Simulation summary

WNiRu in P21/m
functional: r²SCAN
volume: 13 Å^3/atom

Ba(IO3)2·H2O in C2/c, no. 15, with r2SCAN cell and atomic positions
functional: AFQMC
remark: in a supercell of 24 atoms, carried to the infinite crystal by the RPA
volume: 15 Å^3/atom
measured: volume 14.91 Å³/atom (diffraction)